DFT results

formula	space group	case	functional	remark	result	expt.
cubic inverse perovskite Ca3GeO	-	under an applied pressure of 4 GPa	hybrid DFT (HSE06)	-	lattice constant a 4.635 Å; density 3.484 g/cm³; mean distance to the nearest neighbour 2.509 Å; shortest distance from O to its first shell of neighbours 2.317 Å; longest distance from O to its first shell of neighbours 2.317 Å; change in volume -5.515 %	Ca3GeO (Pm-3m) at ambient pressure: a = 4.728 Å (diffraction)
ZrSeS	P3m1	-	HSEsol	-	lattice constant a 3.697 Å; lattice constant c 6.132 Å	-
SrPd5Bi2	Immm	-	DFT (r2SCAN)	-	lattice constant a 4.239 Å; lattice constant b 7.031 Å; lattice constant c 11.49 Å; density 10.06 g/cm³; mean distance to the nearest neighbour 2.777 Å; shortest distance between two atoms 2.695 Å	-
Sc5CoGa4	P4/mmm	-1% (001) biaxial strain	DFT-PBEsol	-	lattice constant a 3.170 Å; lattice constant c 17.29 Å; density 5.379 g/cm³; mean distance to the nearest neighbour 2.814 Å; shortest distance from Ga to its first shell of neighbours 2.862 Å; longest distance from Ga to its first shell of neighbours 3.596 Å	-
Sc8AsPBi6	Immm	+1% biaxial strain in the (100) plane	DFT (r2SCAN)	-	lattice constant a 8.182 Å; lattice constant b 8.427 Å; lattice constant c 11.85 Å; density 6.992 g/cm³; mean distance to the nearest neighbour 2.869 Å; shortest distance from Bi to its first shell of neighbours 2.939 Å	-
Ti5VAg8	Cmmm	-	DFT-PBEsol	not the ground state	lattice constant a 4.632 Å; lattice constant b 21.27 Å; lattice constant c 4.632 Å; density 8.393 g/cm³; mean distance to the nearest neighbour 2.755 Å; shortest distance from Ti to its first shell of neighbours 2.742 Å	-
Fe5RhPt2	I4/mmm	+2% (001) biaxial strain	DFT-PBEsol	-	lattice constant a 5.372 Å; lattice constant c 7.134 Å; density 12.46 g/cm³; mean distance to the nearest neighbour 2.605 Å; shortest distance from Fe to its first shell of neighbours 2.605 Å; longest distance from Fe to its first shell of neighbours 2.686 Å	-
ZrPdSi	P-62m	-	DFT (r2SCAN)	-	lattice constant a 6.640 Å; lattice constant c 3.884 Å; density 7.583 g/cm³; mean distance to the nearest neighbour 2.601 Å	-
Ba2IrCuO6	I4/m	-	DFT-PBEsol	-	lattice constant a 5.491 Å; lattice constant c 8.679 Å; density 7.950 g/cm³; mean distance to the nearest neighbour 2.107 Å; shortest distance from Ba to its first shell of neighbours 2.746 Å; longest distance from Ba to its first shell of neighbours 3.090 Å	-
Cs6AlSb3	P21/m	Ge incorporated on the Sb sublattice (Ge_{Sb}) (8-fold site), substitution level 1/12	hybrid DFT (HSE06)	-	lattice constant a 11.07 Å; lattice constant b 6.569 Å; lattice constant c 12.82 Å; mean distance from the doped site to its nearest neighbour 2.465 Å; change in volume per atom -0.205 %	-
Cu2MnAl Heusler alloy	-	-	DFT (r2SCAN)	-	lattice constant a 5.912 Å	a = 5.949 Å (L21, 298 K)
ScNiF6	R-3	under an applied pressure of 1.5 GPa	DFT (r2SCAN)	-	lattice constant a 4.989 Å; lattice constant c 13.58 Å; density 3.704 g/cm³; mean distance to the nearest neighbour 1.905 Å; shortest distance from Sc to its first shell of neighbours 2.016 Å; longest distance from Sc to its first shell of neighbours 2.016 Å	-
Be3ZnTe4	P-43m	Sb incorporated on the Te sublattice (Sb_{Te}), substitution level 1/32	DFT (r2SCAN)	-	lattice constant a 5.773 Å; mean distance from the doped site to its 4 nearest neighbours 2.456 Å; change in volume per atom -0.126 %	-
BaV2O6·H2O	P212121	-	PBE+D3	-	lattice constant a 7.395 Å; lattice constant b 9.000 Å; lattice constant c 9.861 Å	-
Cr3GaN	R-3m	Si incorporated on the Ga sublattice (Si_{Ga}), substitution level 1/7	DFT (r2SCAN)	-	lattice constant a 5.355 Å; lattice constant c 6.565 Å; mean distance from the doped site to its 12 nearest neighbours 2.641 Å; change in volume per atom -0.430 %	-
Ce15B8N25	R-3c	-	r²SCAN+D4	-	lattice constant a 14.179 Å; lattice constant c 20.852 Å	a = 14.5, c = 21.155 Å (diffraction)